* Ca2Mg2N4Zr in #166: DFT-PBEsol density 3.94 g/cm³
* Ga4SSeTe2 in #6, 2D sheet, 1-layer: PBE+D3(BJ) cleavage energy 0.3 J/m²
* EuTl3 in #12: DFT (r2SCAN) volume 30 Å³ per atom [lab value: EuTl3 (Pm-3m): volume 26.26 Å³/atom (diffraction)]
* KB2F7 in C2: r2SCAN+rVV10 formation energy -3.1 eV per atom
* FeCr3O4(OH)4 in Cm: DFT (r2SCAN) largest atomic moment 3.78 μB, magnetisation 0.37 T, lead of parallel spins over the best other order -87 meV per magnetic atom
* SnSrTl2 in #123: DFT (r2SCAN) volume 30 Å³ per atom
* In2ZnZr in #123: DFT-PBEsol resistivity at 300 K 8 μΩ cm
* epsilon-H2Ti, P = 6 GPa: DFT-PBEsol (remark: doubtful) mean Fermi velocity 2.669 10⁵ m/s
* O10Ta3V in #6: optB88-vdW hole mass (harmonic mean over directions) 3.164 m_e
* wurtzite GaN, +1.5% isotropic strain within the (0001) plane: DFT-PBEsol (remark: without LO-TO splitting) highest zone-center phonon frequency 668 cm⁻¹ [lab value: unstrained GaN (P63mc): highest zone-centre phonon 692 cm⁻¹ (300 K, inelastic x-ray scattering)]
* HfO2: monoclinic HfO2 with 1 N and 1 O added, in charge state −1, structure a0283b: PBEsol energy from the start -2.32 eV
* BrI3Se2Zn4 in #5: HSE06+D3 energy above competing phases 8 meV/atom
* AsNaTe2 in #9: r2SCAN+rVV10 density 4.70 g/cm³, energy above competing phases 28 meV/atom, cohesive energy 2.72 eV/atom
* H4Ni3Zr in #31: DFT (r2SCAN) formation energy -0.3 eV per atom
* K3CrMn2P3 in C2/m: DFT (r2SCAN) largest atomic moment 3.86 μB, magnetisation 0.00 T, size of the spin polarisation at Fermi level 0.0 %, lead of parallel spins over the best other order -349 meV per magnetic atom
* fluorite-type LuH2 in Fm-3m: MS2 density of states within about 0.2 eV of the Fermi level 0.188 states/eV per atom, mean Fermi velocity 7.404 10⁵ m/s